Laboratory data

As measured, SrLiBS3 (Pnma, Z = 4, diffraction) is found to have a volume of the conventional unit cell of 484 Å³.